DFT results

According to HSEsol, Pd₂LaMg₁₀ (P1̄) has a DOS within ~0.4 eV of EF of 0.433 states/eV per atom. According to HISS, HfTaNbC2 (C2) has a DOS within ~0.4 eV of EF of 0.238 states/eV per atom. According to GGA-PBEsol, a neutral missing S atom in PtY₄Se₂S (P2/m) (simulation box of 32 atoms) has a DOS within ~0.4 eV of EF of 0.591 states/eV per atom. At the r²SCAN level, V10InGa (C2/m) (-2% biaxial strain in the (100) plane) shows a DOS within ~0.4 eV of EF of 0.855 states/eV per atom, an E(ε) − E(0) of 10.89 meV atom⁻¹ and an average in-plane stress (σxx + σyy)/2 (tensile > 0) of -6.461 GPa. As measured, Fe3GeTe2 (P63/mmc) has an ordered moment of 1.625 μB (for Fe, saturation moment per Fe at 0 K). At the DFT-LDA level, Fe3GeTe2 (P63/mmc) shows a DOS within ~0.4 eV of EF of 0.674 states/eV per atom, a spin polarisation of the electronic states near the Fermi level of -10.47 % and a maximum local spin moment of 2.667 Bohr magnetons. At the r2SCAN+SOC level, Ni substituting for Ir (next to 12 Ir) in Ir7Ga (Fm-3m) (3.57% Ni) shows a DOS within ~0.4 eV of EF of 0.836 states/eV per atom. At the DFT-LDA level, WMo₃O₈ (Pm3̄m) (remark: doubtful: a missing or small moment may come from starting with too little spin, or none) shows a DOS within ~0.4 eV of EF of 0.664 states/eV per atom, a spin polarisation of the electronic states near the Fermi level of -23.71 % and a maximum local spin moment of 1.385 Bohr magnetons. At the WC level, antiperovskite AlSc₃C (Pm3̄m) (remark: doubtful: the average over energy may be far from the value at the Fermi level itself, and can even change the other way) shows a DOS within ~0.4 eV of EF of 0.448 states/eV per atom. At the vdW-DF-C09 level, Mo₂CrLi₃O₆ (C2/m) (remark: not the ground state) shows a DOS within ~0.4 eV of EF of 0.214 states/eV per atom, a spin polarisation of the electronic states near the Fermi level of -18.53 % and a maximum local spin moment of 1.826 Bohr magnetons. According to HSE12, Zn₆Au₆Ca (P6/mmm) has a DOS within ~0.4 eV of EF of 0.277 states/eV per atom. According to r²SCAN, a Pt-for-Hf substitution (12-fold site) in Hf₅Te₄ (I4/m) (10% Pt doping) has a DOS within ~0.4 eV of EF of 0.539 states/eV per atom. At the r²SCAN level, Mo3Ge2Sn (P3m1) shows a DOS within ~0.4 eV of EF of 0.545 states/eV per atom, a spin polarisation of the electronic states near the Fermi level of -2.69 % and a maximum local spin moment of 2.699 Bohr magnetons.